r2SCAN meta-GGA run on CuMnZrS4 [Imma] finished: magnetic moment at the Cu site = -0.09 μ_B, magnetic moment at the Mn site = 3.87 μ_B, magnetic moment at the Zr site = 0.04 μ_B
r2SCAN with the coupling to phonons run on ScNb4C4N [P3m1] finished: linear specific heat coefficient γ_el (r2SCAN, incl. any SOC correction) = 17.47 mJ/(mol K²)
a dielectric-dependent hybrid+SOC run on KxNa1−xSbO3 (x = 0.5)–NaTaxSb1−xO3 (x = 0.5) heterointerface, coherently strained to (001)-oriented SrTiO3 finished: VBO (K0.5Na0.5SbO3 relative to NaTa0.5Sb0.5O3) = -0.044 eV, theoretical bandgap of K0.5Na0.5SbO3 = 2.540 eV, theoretical bandgap of NaTa0.5Sb0.5O3 = 5.286 eV
GW (G0W0 from r2SCAN) run on Be2Sn2As3P [C2] finished: theoretical band gap = 1.54 eV
TASK run on CsTlPdSe2 [Imm2] (remark: doubtful) finished: hole conductivity effective mass (directional harmonic mean) = 1.486 m₀
r2SCAN meta-GGA run on NaCl-type CsF, (110) surface, top layer CsF, then CsF finished: surface energy γ = 0.30 J/m²
r2SCAN meta-GGA run on V12Ge3P [Pmmm] finished: unscreened plasma frequency = 2.89 eV, rms band velocity at the Fermi level = 1.81 ×10⁵ m/s, ρ_0 × λ = 12.4 ×10⁻¹⁶ Ω m², smallest intraband plasma frequency = 2.85 eV, maximum Drude plasma frequency = 2.92 eV, resistivity scaling figure of merit ρλ for the best axis = 11.9 ×10⁻¹⁶ Ω m²
HSE03 run on Ta2PdAuAl2 [C2/m] finished: electronic density of states near the Fermi level (within about 0.2 eV) = 0.469 states/eV per atom, Hill-averaged shear modulus G_H = 103.4 GPa, VRH Young's modulus = 262.9 GPa, Poisson's ratio (Voigt–Reuss–Hill average) = 0.271, polycrystalline P-wave velocity = 5.120 km/s, transverse elastic wave velocity in the polycrystal = 2.870 km/s
r2SCAN meta-GGA run on NiRhPtSn [F-43m] finished: absolute value of the spin moment μ_S at the Ni site (SOC included) = 0.56 μ_B, total m_s (with SOC) = 0.37 μB per formula unit
HSE06 hybrid DFT run on Ag2CuF4 [Cmmm] finished: theoretical smallest direct gap = 1.68 eV
r2SCAN meta-GGA run on Cs5Ga2 [P4/mmm] (remark: the magnetic order is undecided) finished: max. atomic moment = 0.05 μ_B, magnetic polarization J = 0.01 T, magnitude of the spin polarisation of the Fermi-level density of states = 5 %
r2SCAN meta-GGA run on Na4IrO4 [I4/m] (remark: without LO-TO splitting) finished: highest-frequency Γ mode without LO–TO splitting = 709 cm^-1
GGA-PBEsol run on MgB4 [Pnma] finished: atomic volume = 8.8 A^3/atom; vs observed: volume 9.04 Å³/atom (diffraction)
r2SCAN+rVV10 run on KInTe2 [R-3m] finished: bulk modulus = 32 GPa
r2SCAN meta-GGA run on SmNi2P2 [I4/mmm] finished: ΔH_f = -1.09 eV per atom
r2SCAN+DMFT at 600 K with a fixed double counting, paramagnetic run on Sc3Co4Pd2In3 [I4/mmm], double counting: fixed, bands: r2scan, kelvin: 600 finished: paramagnetic DMFT band gap = 0.0 eV, DMFT long-time local moment along one axis in the paramagnetic state, maximum over sites = 0.50 μ_B, max. local √⟨m_z²⟩ (DMFT) = 1.46 μ_B